| crystal | space group | case | functional | remark | result | expt. |
|---|---|---|---|---|---|---|
| Cs3Ho2ScTe6 | C2/m | - | r2SCAN+rVV10 shifted to the HSE06 gap | 4f levels left out | theoretical absorption edge offset above E_g 0.82 eV; threshold energy for direct absorption of 10 per micrometer 2.72 eV; α_dir(589 nm) 0.00 per μm; ideal PCE at 0.5 μm absorber thickness (direct transitions only) 7.5 % | - |
| orthorhombic BaAu2GeS2Se2 | P2_12_12 | - | DFT-PBEsol | - | formation enthalpy -0.71 eV per atom | - |
| rhombohedral Ba3Cr2S6 | R-3c | at 600 K | DFT-r2SCAN | - | phonon frequency below which 50% of the heat is carried 45 cm^-1; phonon frequency below which 90% of the heat is carried 189 cm^-1 | - |
| trigonal LiTlPbCl6 | P-31c | - | r2SCAN+rVV10 | - | Tl 6s orbital occupancy per atom 1.0; centroid of the occupied Tl 6s PDOS (E_VBM = 0) -6.13 eV; Tl 6p orbital occupancy per atom 1.3; Pb 6s orbital occupancy per atom 2.0; centroid of the occupied Pb 6s PDOS (E_VBM = 0) -5.86 eV; Pb 6p orbital occupancy per atom 1.2 | - |
| orthorhombic ordered Hf0.5Ti0.5O2 | Pnc2 | - | DFT-r2SCAN | - | theoretical width of the largest electronic gap close to E_F 3.609 eV; theoretical occupied-unoccupied gap 3.609 eV | Hf0.5Ti0.5O2 (orthorhombic, Pbcn): optical gap 3.42 eV (film, annealed, indirect allowed transition, XPS Hf:Ti 0.38:0.62, optical absorption) |
| trigonal La2GaAlBr2 | P3m1 | - | r2SCAN+rVV10 | - | theoretical band gap 0.00 eV | - |
| hexagonal Zr6RuIn2 | P-62m | - | DFT-r2SCAN | - | Zr 4d partial density of states at the Fermi level per eV per Zr atom 1.22; Ru 4d partial density of states at the Fermi level per eV per Ru atom 0.46; In 5s partial density of states at the Fermi level per eV per In atom 0.023; In 5p partial density of states at the Fermi level per eV per In atom 0.34 | - |
| monoclinic Hg2As3Br | C2/c | point defect Cl_Br, in the growth that favours it most | r2SCAN+rVV10 with HSE06 band edges | - | formation energy (charge 0, Fermi level at VBM) 0.04 eV | - |
| Ni3S2(10-11) deposited on LaRu2(111) | - | - | r2SCAN+rVV10 | - | interface separation energy 2.43 J/m2; shortest nearest-neighbor distance across the interface 2.23 Å; Φ(Ni3S2) − Φ(LaRu2) 2.68 eV | - |
| monoclinic PbCd3Se2S2 | C2 | +4.5% shear strain between [001] and [010] | SevenNet-l3i5 (machine-learned potential) | - | E_strained − E_unstrained 1.673 meV/atom; shear stress component 0.400 GPa | - |
| half-Heusler TiCoSn | - | - | revPBE+D3 | - | net spin moment 0.27 Bohr magnetons per atom | saturation moment per atom 0.119 μB (C1_b half-Heusler) |
| orthorhombic NiCu3Ru5 | Imm2 | - | DFT-r2SCAN | - | formation enthalpy 0.19 eV per atom | - |
| orthorhombic CuPdRh2O6 | Cmmm | - | DFT-r2SCAN | - | formation enthalpy -0.77 eV per atom | - |
| HfCoRhIn | F-43m | - | DFT-r2SCAN | - | Hf 5d partial density of states at the Fermi level per eV per Hf atom 0.38; Co 3d partial density of states at the Fermi level per eV per Co atom 0.22; Rh 4d partial density of states at the Fermi level per eV per Rh atom 0.27; In 5s partial density of states at the Fermi level per eV per In atom 0.016; In 5p partial density of states at the Fermi level per eV per In atom 0.19 | - |
| CsZn4(BO3)(PO4)2 | P21/m | - | DFT-r2SCAN | - | mean atomic volume 14.7 Å3/atom | volume 14.74 Å³/atom (296 K, diffraction) |
| monoclinic In2GaP2As | Cm | - | DFT-HSE06 | - | mean atomic volume 24.7 Å3/atom | - |